compound & space group & lab value & theory & result \\
\hline
Cs$_2$PbAt$_2$Cl$_2$ & I4/mmm & - & r2SCAN+rVV10 & calculated minimum direct band gap 2.62 eV; calculated band-gap energy (incl. SOC) 1.54 eV; calculated minimum direct band gap with spin-orbit coupling 1.54 eV \\
NaLi$_2$TlCd$_4$Co$_2$S$_8$ & P-3m1 & - & hybrid DFT (HSE06) & calculated minimum direct band gap 2.53 eV \\
K$_2$ZnSe$_2$ & Ibam & band gap 3.4 eV (powder, diffuse reflectance) & hybrid DFT (HSE06) & calculated minimum direct band gap 3.30 eV; calculated band-gap energy (incl. SOC) 3.18 eV; calculated minimum direct band gap with spin-orbit coupling 3.18 eV \\
SrZnIrO$_5$ & C2/c & - & hybrid DFT (HSE06) & calculated minimum direct band gap 1.62 eV \\
Na$_6$O(AsO$_4$)I & F-43m & - & hybrid DFT (HSE06) & calculated minimum direct band gap 3.69 eV; calculated band-gap energy (incl. SOC) 3.61 eV; calculated minimum direct band gap with spin-orbit coupling 3.66 eV \\
NaAg$_3$RuO$_5$ & C2/m & - & DFT (r2SCAN) & calculated minimum direct band gap 0.50 eV \\
BiC$_2$H$_2$TeCl & P3 & - & hybrid DFT (HSE06) & calculated minimum direct band gap 0.46 eV \\
Cs4PtS & P4/mmm & - & hybrid DFT (HSE06) & calculated minimum direct band gap 2.19 eV; calculated band-gap energy (incl. SOC) 1.79 eV; calculated minimum direct band gap with spin-orbit coupling 1.79 eV \\
Na2LiNi3O6 & P-1 & - & hybrid DFT (HSE06) & calculated minimum direct band gap 2.28 eV \\
yttrium disulfide & P2$_1$/c & YS2 (phase not stated): density 4.35 g/cm³ (x-ray) & hybrid DFT (HSE06) & calculated minimum direct band gap 1.97 eV; calculated band-gap energy (incl. SOC) 1.11 eV; ρ$_{calc}$ 4.23 g/cm^3; decomposition energy ΔE$_d$ (compound minus competing phases) 34 meV atom⁻¹ \\
Ag$_2$Sc$_2$GeO$_6$ & C2/m & - & DFT (r2SCAN) & calculated minimum direct band gap 2.63 eV \\
YBO3 & Cmcm & - & hybrid DFT (HSE06) & calculated minimum direct band gap 6.11 eV; calculated band-gap energy (incl. SOC) 6.01 eV \\
La$_4$MnSi$_3$O$_{13}$ & P6$_3$ & - & hybrid DFT (HSE06) & calculated minimum direct band gap 5.60 eV \\
alpha-lithium aluminate & R-3m & - & GW (G₀W₀@r2SCAN) & calculated minimum direct band gap 10.21 eV; quasiparticle weight at the valence band maximum 0.82; spectral weight of the quasiparticle peak at the CBM 0.86 \\
RbCeSe$_2$ & P6$_3$/mmc & - & r2SCAN+rVV10 & calculated minimum direct band gap 0.99 eV \\
C9H11N3S2 & P-1 & - & hybrid DFT (HSE06) & calculated minimum direct band gap 3.18 eV; calculated band-gap energy (incl. SOC) 3.11 eV \\
C$_{12}$H$_{12}$Eu$_2$O$_{16}$ & P-1 & - & hybrid DFT (HSE06) & calculated minimum direct band gap 2.83 eV \\
CsKAu2Te2 & P-3m1 & - & hybrid DFT (HSE06) & calculated minimum direct band gap 0.07 eV; calculated band-gap energy (incl. SOC) 0.00 eV \\
Nb2Pd3Se8 & Pbam & - & hybrid DFT (HSE06) & calculated minimum direct band gap 0.99 eV \\
Mn2Ti3V(PO4)6 & P1 & - & r2SCAN+U & calculated minimum direct band gap 0.81 eV \\
clinopyroxene magnesium metagermanate & C2/c & MgGeO3 (Pbca): optical gap 5.68 eV (polycrystal, 295 K, diffuse reflectance) & hybrid DFT (HSE06) & calculated minimum direct band gap 4.73 eV \\
C5H8N12O5 & P-1 & - & r2SCAN+rVV10 & calculated minimum direct band gap 3.09 eV \\
CHF$_2$KO$_4$S$_2$ & P2$_1$/c & - & hybrid DFT (HSE06) & calculated minimum direct band gap 6.71 eV; calculated band-gap energy (incl. SOC) 6.69 eV \\
Pu$_2$Ti$_2$O$_5$S$_2$ & I4/mmm & - & hybrid DFT (HSE06) & calculated minimum direct band gap 0.23 eV \\